DFT results

We ran HSE on O2SrZn (P3121) and found that its theoretical smallest valence-to-conduction band separation at the same k-point is 3.85 eV and its theoretical SOC-corrected band gap is 3.85 eV. When O2SrZn (Pnma) is measured, the band gap is 3.95 eV (nanostructure, optical absorption edge). We ran HSE on S2V (P-6m2) and found that its theoretical smallest valence-to-conduction band separation at the same k-point is 0.95 eV. We ran r2SCANh on BaTiS3 (Cc) and found that its theoretical smallest valence-to-conduction band separation at the same k-point is 1.22 eV and its ρ is 3.95 g/cm³. Experiment gives BaTiS3 (hexagonal room-temperature phase, P63cm) a band gap of 0.3 eV (300 K, scanning tunnelling spectroscopy). We ran HSE on CsPaSe2 (P21/m) and found that its theoretical smallest valence-to-conduction band separation at the same k-point is 0.78 eV. When GdYS3 (Pnma) is calculated with HSE, the theoretical smallest valence-to-conduction band separation at the same k-point is 1.60 eV. We ran HSE on FNa3Po (Pm-3m) and found that its theoretical smallest valence-to-conduction band separation at the same k-point is 2.53 eV, its theoretical SOC-corrected band gap is 1.72 eV and its theoretical direct gap Eg,dir with spin-orbit coupling included is 1.86 eV. When BiLiTe2 (Fd-3m) is calculated with HSE, the theoretical smallest valence-to-conduction band separation at the same k-point is 2.03 eV. We ran HSE on Cl6CoSc (C2) and found that its theoretical smallest valence-to-conduction band separation at the same k-point is 3.60 eV and its theoretical SOC-corrected band gap is 3.41 eV. We ran HSE on Ce3InNa3S8 (R-3m) and found that its theoretical smallest valence-to-conduction band separation at the same k-point is 1.25 eV. We ran GW (G₀W₀@r2SCAN) on Au2CaO4 (I41/a) and found that its theoretical smallest valence-to-conduction band separation at the same k-point is 3.43 eV, its quasiparticle weight at the valence band maximum is 0.74, its quasiparticle weight at the conduction band minimum is 0.76, its theoretical SOC-corrected band gap is 3.27 eV and its theoretical direct gap Eg,dir with spin-orbit coupling included is 3.27 eV. We ran HSE on In4SnTe7 (Pmn21) and found that its theoretical smallest valence-to-conduction band separation at the same k-point is 1.53 eV. We ran HSE on O13Pb4Sb3V (Cm) and found that its theoretical smallest valence-to-conduction band separation at the same k-point is 0.94 eV. We ran HSE on O6OsRa2Sr (I4/m) and found that its theoretical smallest valence-to-conduction band separation at the same k-point is 1.11 eV. When Sb4O5F2 (P21/c) is calculated with HSE, the theoretical smallest valence-to-conduction band separation at the same k-point is 4.25 eV, the theoretical SOC-corrected band gap is 3.83 eV and the theoretical direct gap Eg,dir with spin-orbit coupling included is 4.15 eV. We ran HSE on Ga2O7Si2 (C2/c) and found that its theoretical smallest valence-to-conduction band separation at the same k-point is 5.94 eV. We ran HSE on AgAl2AuO4 (P-6m2) and found that its theoretical smallest valence-to-conduction band separation at the same k-point is 2.71 eV and its theoretical SOC-corrected band gap is 1.37 eV.